Simulation summary

| Formula | Symmetry | Theory | Incompressibility [GPa] | experiment |
|---|---|---|---|---|
| Mg4Ni2Ga3 | No. 12 | DFT-r2SCAN | 74 | - |
| TbCrB4 | No. 55 | DFT-r2SCAN | 205 | - |
| YHf3N4 | Cmmm | DFT-r2SCAN | 252 | - |
| Pt2AgZn | R-3m | DFT-r2SCAN | 179 | - |
| Ba3ZnSe4 | No. 167 | MACE-MPA-0 (machine-learned potential) | 35 | - |
| MgPdSn | No. 216 | DFT-r2SCAN | 87 | - |
| BaLa3Te4 | No. 65 | r2SCAN+rVV10 | 52 | - |
| ErAl3 (erbium trialuminide) | No. 221 | DFT-r2SCAN | 86 | - |
| Sc6Ni5Ru | Cmmm | DFT-r2SCAN | 122 | - |
| SmAuSb2 | No. 129 | r2SCAN+rVV10 | 80 | - |
| ordered BaGa0.5Al0.5 | No. 160 | DFT-PBEsol | 19 | - |
| PbBi2Te4 | C2/c | r2SCAN+rVV10 | 27 | PbBi2Te4 (R-3m): bulk modulus 41.5 GPa (powder, synchrotron X-ray diffraction in a diamond anvil cell) |
| Fe3Pd | No. 225 | DFT-r2SCAN | 179 | - |
| UTi2 | Fd-3m | DFT-r2SCAN | 103 | - |
| Ta8NbW2 | No. 12 | DFT-r2SCAN | 216 | - |
| double perovskite Sr2CrNbO6 | - | r2SCAN+U | 180 | - |